First-principles data

We ran r2SCAN on Be2BrF3 in P21 and found that its Fröhlich αe is 1.72, its electron Fröhlich polaron binding energy E_pol is 155.8 meV, its mean LO-phonon energy ELO is 88 meV, its high-frequency dielectric constant ε∞ used in the polaron model is 2.28 and its static dielectric constant ε0 in the Fröhlich polaron model is 4.1.

When Sr4Fe4O11 in P4/mmm is calculated with r2SCAN+U, the net magnetic moment μ is 0.00 μB/atom.

We ran HSEsol on BIBO (BiB3O6) and found that its formation energy per atom is -2.27 eV per atom.

When alpha-CaF2 is calculated with LDA, the volume is 12.6 A^3/atom. In the lab, CaF2 (Fm-3m) shows a volume of 13.59 Å³/atom (diffraction).

We ran r2SCAN+U on monoclinic Fe3O4 in C2/c, monoclinic and found that its ρ is 5.12 g/cc and its energy relative to competing phases is 81 meV atom⁻¹. Experimentally, Fe3O4 (magnetite, Fd-3m) has a density of 5.17 g/cm³.

When orthorhombic WCuLiSe4 in I222, orthorhombic is calculated with r2SCAN+D4, the volume is 25.7 A^3/atom.

When α-Hf is calculated with CHGNet 0.3.0 (machine-learned potential), the lowest zone-center optical phonon frequency (negative if imaginary) is 35.05 cm⁻¹.

We ran PET-OMat-S (machine-learned potential) on cubic NiMoWTi in F-43m, cubic and found that its arithmetic mean of the Voigt and Reuss shear moduli is 61.38 GPa, its Young's modulus (Voigt–Reuss–Hill average) is 166.8 GPa, its stiffness matrix element C11 is 245.5 GPa, its stiffness matrix element C12 is 172.4 GPa, its stiffness matrix element C44 is 86.86 GPa and its νH is 0.359.

When NiAs-type CuSn (+1% axial strain in the [0001] direction) is calculated with PBE, the mean density of states in a window of roughly ±0.2 eV centred on EF is 0.331 states/eV per atom and the mean Fermi velocity ⟨vF⟩ is 11.49 10⁵ m/s.

When tetragonal HfNb2CN2 in I4/mmm, tetragonal is calculated with PBEsol, the lowest zone-center optical phonon frequency (negative if imaginary) is 123.0 cm⁻¹.

When Si: the Si(001) surface with 1 B, 1 C, 1 Si and 1 H added, structure d967dc is calculated with PBEsol, the energy relative to the initial configuration is -2.11 eV.

We ran r2SCAN on LiTl2LuF6 in Fm-3m and found that its volume is 15.2 A^3/atom.